Values from experiment

Measurements on Na2PdN4O8 (Pna21, Z = 4, diffraction) yield a conventional cell volume of 796.6 Å³.
By experiment, one obtains for GdNi2Ge2 (CeAl2Ga2 type, I4/mmm, Z = 2) a conventional cell volume of 161.5 Å³.
Measurements on Tm2Ru2O7 (Fd-3m, 88 atoms per cell, X-ray diffraction) yield a conventional cell volume of 1029 Å³.
Measurements on Cu5Gd (CaCu5 type, P6/mmm, 6 atoms per cell) yield a conventional cell volume of 89.92 Å³.
Measurements on YNiSn (Pnma, Z = 4, diffraction) yield a conventional cell volume of 242.7 Å³.
By experiment, one obtains for RbTbSe2 (R-3m, hexagonal axes, Z = 3, 153 K, diffraction) a conventional cell volume of 364.4 Å³.
By experiment, one obtains for PrCuSn (CaIn2 type, P63/mmc, Z = 2) a conventional cell volume of 141.1 Å³.
Measurements on NiFe2O4 (spinel, Fd-3m, Z = 8, bulk) yield a conventional cell volume of 580.1 Å³.
By experiment, one obtains for Cu2MnIn (L2_1 Heusler, Fm-3m, Z = 4) a conventional cell volume of 239.5 Å³.
Measurements on SrO (Fm-3m, 8 atoms per cell, powder, X-ray diffraction) yield a conventional cell volume of 137.4 Å³.
By experiment, one obtains for H2CCl (Pnma, Z = 8, 100 K, diffraction) a conventional cell volume of 423.6 Å³.
By experiment, one obtains for PtBr3 (R-3, hexagonal axes, 144 atoms per cell) a conventional cell volume of 3898 Å³.
By experiment, one obtains for LiGa (NaTl type, Fd-3m, Z = 8, 300 K) a conventional cell volume of 240.6 Å³.
By experiment, one obtains for ZrTe6Cl6 (Pbcm, 52 atoms per cell, diffraction) a conventional cell volume of 1574 Å³.
Measurements on MnSe (alpha, NaCl type, Fm-3m, 8 atoms per cell, 250 K) yield a conventional cell volume of 162.4 Å³.
Measurements on LaAu2Ge2 (ThCr2Si2-type tetragonal, I4/mmm, Z = 2, 300 K, powder XRD) yield a conventional cell volume of 204.3 Å³.